Crystal; Symmetry; System; Functional; Remark; Result; measured
cesium cadmium phosphide CsCdP; P6_3/mmc; -; r2SCAN, harmonic; -; "ratio of the lowest phonon gap's upper edge to its lower by r2SCAN (1 if there is no gap) 1.79; zero-point energy by r2SCAN 22.5 meV per atom; vibrational entropy at 298 K by r2SCAN 136.5 J/(mol K)"; -
intermetallic Ir3Rh; Pm-3m; -; DFT (PBEsol); -; "mean linear thermal expansion coefficient at 300 K 6.419 10⁻⁶/K; mean Grüneisen parameter at 300 K 2.434; heat capacity at constant pressure at 300 K 99.20 J/(mol K); entropy at 298.15 K 135.76 J/(mol K)"; Ir0.75Rh0.25 (alloy, Fm-3m): linear thermal expansion coefficient 7.63 10⁻⁶/K (295 to 403 K, push-rod dilatometry)
calcium magnesium sulfide CaMgS2; P4/mmm; -; PET-OMAD-S (machine-learned potential); -; "mean linear thermal expansion coefficient at 300 K 17.89 10⁻⁶/K; mean Grüneisen parameter at 300 K 1.882; heat capacity at constant pressure at 300 K 94.60 J/(mol K); entropy at 298.15 K 115.28 J/(mol K)"; -
barium strontium arsenide BaSr2As2; P-3m1; element: Sr; a learned potential, harmonic, at constant volume, on a structure that the potential relaxed and DFT didn't; -; harmonic heat capacity at 298 K by a learned potential 121.5 J/(mol K); -
tin ruthenium selenide SnRuSe; Pmn2_1; element: Sn; a learned potential, harmonic, on a structure that the potential relaxed and DFT didn't; -; "ratio of the lowest phonon gap's upper edge to its lower (1 if there is no gap) by a learned potential 1; zero-point energy by a learned potential 33.7 meV per atom; vibrational entropy at 298 K by a learned potential 93.0 J/(mol K); mean frequency of Sn's vibrations by a learned potential 146 cm⁻¹; root-mean-square displacement of Sn along one axis at 298 K by a learned potential 0.069 Å"; -
manganese germanide Mn2Ge; P-62m; -; a learned potential, harmonic, on a structure that the potential relaxed and DFT didn't; -; "ratio of the lowest phonon gap's upper edge to its lower (1 if there is no gap) by a learned potential 1.05; zero-point energy by a learned potential 35.1 meV per atom; vibrational entropy at 298 K by a learned potential 90.3 J/(mol K)"; -
half-Heusler MgCuBi; -; -; DFT (PBEsol); -; "lowest optical phonon at the zone centre (negative if imaginary) 142.8 cm⁻¹; mean linear thermal expansion coefficient at 300 K 16.96 10⁻⁶/K; mean Grüneisen parameter at 300 K 1.745; heat capacity at constant pressure at 300 K 74.16 J/(mol K); entropy at 298.15 K 116.40 J/(mol K)"; -
K3Li; Fm-3m; -; DFT (PBEsol); doubtful; "mean linear thermal expansion coefficient at 300 K 66.15 10⁻⁶/K; mean Grüneisen parameter at 300 K 1.252; heat capacity at constant pressure at 300 K 107.92 J/(mol K); entropy at 298.15 K 221.76 J/(mol K)"; -
Ga2BP3; P3m1; -; PET-OMAD-S (machine-learned potential); -; "lowest optical phonon at the zone centre (negative if imaginary) 73.52 cm⁻¹; mean linear thermal expansion coefficient at 300 K 4.203 10⁻⁶/K; thermal expansion coefficient across the c axis at 300 K 4.891 10⁻⁶/K; thermal expansion coefficient along the c axis at 300 K 2.826 10⁻⁶/K; mean Grüneisen parameter at 300 K 0.620; heat capacity at constant pressure at 300 K 122.10 J/(mol K)"; -
MoP; P-6m2; -; PET-OMAD-S (machine-learned potential); -; entropy at 298.15 K 42.00 J/(mol K); -
magnesium chromium fluoride MgCrF6; R-3; -; harmonic phonons (r2SCAN+U, with PBE+U's Born charges); -; "mean phonon frequency by r2SCAN+U 326 cm⁻¹; top of the phonon spectrum by r2SCAN+U 729 cm⁻¹; zero-point energy by r2SCAN+U 60.6 meV per atom; harmonic heat capacity at 298 K by r2SCAN+U 159.2 J/(mol K)"; -
rhombohedral perovskite KO3Nb; -; -; PET-OMAD-S (machine-learned potential); -; "lowest optical phonon at the zone centre (negative if imaginary) 174.3 cm⁻¹; mean linear thermal expansion coefficient at 300 K 2.858 10⁻⁶/K; thermal expansion coefficient across the c axis at 300 K 3.837 10⁻⁶/K; thermal expansion coefficient along the c axis at 300 K 0.901 10⁻⁶/K; mean Grüneisen parameter at 300 K 0.403; heat capacity at constant pressure at 300 K 101.40 J/(mol K)"; "KO3Nb (orthorhombic, Amm2): linear thermal expansion coefficient 5 10⁻⁶/K (293 to 473 K, mean linear, averaged over directions); KO3Nb (phase not stated): linear thermal expansion coefficient 6 10⁻⁶/K (273 to 473 K, mean linear coefficient)"
sulfur tetrachloride (SCl4); I-43m; -; a learned potential, harmonic, at constant volume, on a structure that the potential relaxed and DFT didn't; -; harmonic heat capacity at 298 K by a learned potential 113.0 J/(mol K); -
NiAs-type PtSn; -; -; DFT (PBEsol); -; "lowest optical phonon at the zone centre (negative if imaginary) 76.81 cm⁻¹; mean linear thermal expansion coefficient at 300 K 9.398 10⁻⁶/K; thermal expansion coefficient across the c axis at 300 K 10.40 10⁻⁶/K; thermal expansion coefficient along the c axis at 300 K 7.387 10⁻⁶/K; mean Grüneisen parameter at 300 K 2.030; heat capacity at constant pressure at 300 K 49.76 J/(mol K)"; heat capacity 50.2 J/(mol K) (298.15 K)
half-Heusler HfIrSb; -; element: Sb; PBEsol, harmonic; -; "ratio of the lowest phonon gap's upper edge to its lower (1 if there is no gap) by PBEsol 1.05; zero-point energy by PBEsol 26.9 meV per atom; vibrational entropy at 298 K by PBEsol 107.4 J/(mol K); mean frequency of Sb's vibrations by PBEsol 160 cm⁻¹; mean force constant of Sb by PBEsol 195 N/m; root-mean-square displacement of Sb along one axis at 0 K by PBEsol 0.0311 Å"; -
BBO (BaB2O4); P2_12_12_1; -; r2SCAN, harmonic; -; "ratio of the lowest phonon gap's upper edge to its lower (1 if there is no gap) by r2SCAN 1.05; zero-point energy by r2SCAN 103.7 meV per atom; vibrational entropy at 298 K by r2SCAN 128.1 J/(mol K)"; -
nickel manganese fluoride Ni2Mn3F10; C2/m; -; PET-OMat, harmonic (on a structure that the potential relaxed and DFT didn't); -; "ratio of the lowest phonon gap's upper edge to its lower (1 if there is no gap) by a learned potential 1; zero-point energy by a learned potential 46.8 meV per atom; vibrational entropy at 298 K by a learned potential 368 J/(mol K); harmonic heat capacity at 298 K by a learned potential 327 J/(mol K)"; -
LaMgGeH; P-6m2; temperature: 300; self-consistent phonons (a learned potential corrected by r2SCAN, on DFT's structure as the potential relaxed it when warm); -; "vibrational free energy at 300 K by SCPH in a potential corrected to r2SCAN 18.5 meV per atom; vibrational entropy at 300 K by SCPH in a potential corrected to r2SCAN 105.2 J/(mol K); temperature from which it is stable by SCPH in a potential corrected to r2SCAN 0.0 K"; -
barium chromium tantalum oxide Ba2CrTaO6; Fm-3m; -; PET-OMat, harmonic (on a structure that the potential relaxed and DFT didn't); -; "ratio of the lowest phonon gap's upper edge to its lower (1 if there is no gap) by a learned potential 1.05; zero-point energy by a learned potential 56.8 meV per atom; vibrational entropy at 298 K by a learned potential 223 J/(mol K); harmonic heat capacity at 298 K by a learned potential 203 J/(mol K)"; -
strontium promethium aluminum oxide SrPmAlO4; I4mm; -; PBEsol, quasi-harmonic to first order, at constant pressure; -; heat capacity at constant pressure at 300 K by PBEsol 141.4 J/(mol K); -
calcium zinc arsenide CaZn2As2; P-3m1; -; PET-OMAD-S (machine-learned potential); -; entropy at 298.15 K 179.70 J/(mol K); -
pyrite-type platinum diantimonide (PtSb2); -; -; DFT (PBEsol); -; "lowest optical phonon at the zone centre (negative if imaginary) 74.01 cm⁻¹; mean linear thermal expansion coefficient at 300 K 7.981 10⁻⁶/K; mean Grüneisen parameter at 300 K 1.636; heat capacity at constant pressure at 300 K 72.96 J/(mol K); entropy at 298.15 K 111.09 J/(mol K)"; heat capacity 68.6 J/(mol K) (298.15 K)
SrGaGeH; P3m1; -; r2SCAN, harmonic; -; "ratio of the lowest phonon gap's upper edge to its lower (1 if there is no gap) by r2SCAN 3.25; top of the phonon spectrum by r2SCAN 1310 cm⁻¹; frequency of the lowest optical phonon at the zone's centre by r2SCAN (negative if imaginary) 116 cm⁻¹; harmonic heat capacity at 298 K by r2SCAN 76.8 J/(mol K); mean frequency of Sr's vibrations by r2SCAN 109 cm⁻¹; root-mean-square displacement of Sr along one axis at 298 K by r2SCAN 0.100 Å"; -
platinum (Pt); -; at 10 GPa; DFT (PBEsol); -; "mean linear thermal expansion coefficient at 300 K 6.776 10⁻⁶/K; mean Grüneisen parameter at 300 K 2.432; heat capacity at constant pressure at 300 K 25.49 J/(mol K); entropy at 298.15 K 38.88 J/(mol K)"; "Pt (Fm-3m) at ambient pressure: heat capacity 26.1 J/(mol K) (at STP), standard entropy 41.6 J/(mol K) (298.15 K, evaluated compilation); Pt (fcc, Fm-3m) at ambient pressure: linear thermal expansion coefficient 9 10⁻⁶/K (293 K), Grüneisen parameter 2.54 (298 K, from expansion, compressibility and heat capacity)"
cesium yttrium cobalt iodide CsY5CoI8; P4/m; -; PET-OMat, harmonic, at constant volume, on a structure that the potential relaxed and DFT didn't; -; harmonic heat capacity at 298 K by a learned potential 366 J/(mol K); -
yttrium selenide Y6Se5; C2/m; -; a learned potential, harmonic, on a structure that the potential relaxed and DFT didn't; -; "ratio of the lowest phonon gap's upper edge to its lower (1 if there is no gap) by a learned potential 1.21; zero-point energy by a learned potential 27.2 meV per atom; vibrational entropy at 298 K by a learned potential 405 J/(mol K)"; -
xenotime-type lutetium phosphate (LuPO4); -; -; PET-OMAD-S (machine-learned potential); -; entropy at 298.15 K 110.82 J/(mol K); standard entropy 99.72 J/(mol K) (298.15 K, adiabatic calorimetry)
lithium palladium silicide Li2PdSi; F-43m; element: Si; a learned potential, harmonic, on a structure that the potential relaxed and DFT didn't; -; "ratio of the lowest phonon gap's upper edge to its lower (1 if there is no gap) by a learned potential 1.47; zero-point energy by a learned potential 52.1 meV per atom; vibrational entropy at 298 K by a learned potential 94.4 J/(mol K); mean frequency of Si's vibrations by a learned potential 239 cm⁻¹; root-mean-square displacement of Si along one axis at 298 K by a learned potential 0.088 Å"; -
A15 V3Sn; Pm-3n; -; DFT (PBEsol); -; "lowest optical phonon at the zone centre (negative if imaginary) 93.05 cm⁻¹; mean linear thermal expansion coefficient at 300 K 8.617 10⁻⁶/K; mean Grüneisen parameter at 300 K 1.712; heat capacity at constant pressure at 300 K 97.28 J/(mol K); entropy at 298.15 K 120.04 J/(mol K)"; standard entropy 124.7 J/(mol K) (cubic, 298 K)
orthorhombic BeSiN2; Pna21; element: Be; r2SCAN, harmonic; -; "ratio of the lowest phonon gap's upper edge to its lower (1 if there is no gap) by r2SCAN 1; zero-point energy by r2SCAN 117.5 meV per atom; vibrational entropy at 298 K by r2SCAN 28.4 J/(mol K); mean frequency of Be's vibrations by r2SCAN 617 cm⁻¹; mean force constant of Be by r2SCAN 214 N/m; root-mean-square displacement of Be along one axis at 0 K by r2SCAN 0.0574 Å"; -
lanthanum bismuth antimonide La2BiSb; P4/mmm; -; DFT (PBEsol); -; "mean linear thermal expansion coefficient at 300 K 10.56 10⁻⁶/K; mean Grüneisen parameter at 300 K 1.484; heat capacity at constant pressure at 300 K 99.16 J/(mol K); entropy at 298.15 K 180.76 J/(mol K)"; -
vanadium nickel rhodium boride V3Ni12Rh8B6; Fm-3m; -; PBEsol, quasi-harmonic to first order, at constant pressure, with the electrons' part, if any; -; heat capacity at constant pressure at 300 K by PBEsol 647 J/(mol K); -